According to a Pourbaix diagram (r2SCAN, with tabulated energies of ions and oxides), Al11S16 (P-4m2) (pH: 7) has a driving force to decompose in water at pH 7 and 1.23 V of 5.91 eV per atom and a share of its atoms other than O and H that dissolve or leave as gas at pH 7 and 1.23 V of 59 %.